r2SCAN+rVV10 gives AgLiTe (space group P4/nmm) a ΔE$_f$ of -0.59 eV atom⁻¹.
PW91 predicts that AlCuIr$_2$ (space group P3m1) has a calculated band gap of 0.00 eV.
r2SCAN gives SrSi$_2$ (strontium disilicide) (space group Cmmm) a calculated density of 3.45 g/cc, an energy above the convex hull of competing phases of 61 meV/atom, an E$_{coh}$ per atom of 4.07 eV atom⁻¹ and a density of states at the Fermi level of 0.42 per eV per atom. Experimentally, SrSi2 (cubic, P4332) has a density of 3.35 g/cm³.
r2SCAN gives BeTa$_2$GdB$_5$ (space group P6$_3$/mmc) a calculated density of 10.45 g/cc, an energy above the convex hull of competing phases of 11 meV/atom, an E$_{coh}$ per atom of 6.81 eV atom⁻¹ and a density of states at the Fermi level of 0.12 per eV per atom.
PBE predicts that SnAu$_2$Cs$_2$S$_4$ (space group Fddd) has a volume of 33.3 Å^3/atom. As measured, SnAu2Cs2S4 (Fddd) has a volume of 29.98 Å³/atom (diffraction).
HSE06 gives a freestanding sheet of Sn$_3$HfSe$_2$S$_6$ an EA of 5.72 eV.
r2SCAN predicts that KZnInTe3 (space group Cc) has a calculated band gap of 1.39 eV.
r2SCAN+rVV10 gives Zn$_2$CaGe$_2$ (space group I4/mmm) an energy release (−ΔE) on reactive uptake of N$_2$ of 1.68 eV per molecule.
r2SCAN predicts that Cu$_2$AgRu (space group P3m1) has a bulk modulus B$_0$ of 173 GPa.
EAM (force field) gives PdCo$_5$Fe$_4$ (space group Cmmm) (remark: without LO-TO splitting) a highest-frequency Γ mode without LO–TO splitting of 318 1/cm.
PBE+D3(BJ) gives a sheet of InGaSeTe (space group P3m1) (4 layers) a cleaving energy of 0.34 J/m2.
r2SCAN, for one domain at 0 K predicts that KPbF3 (space group R3c) has a magnitude of the longitudinal piezoelectric coefficient d$_{33}$ along c of 14.7 pC/N.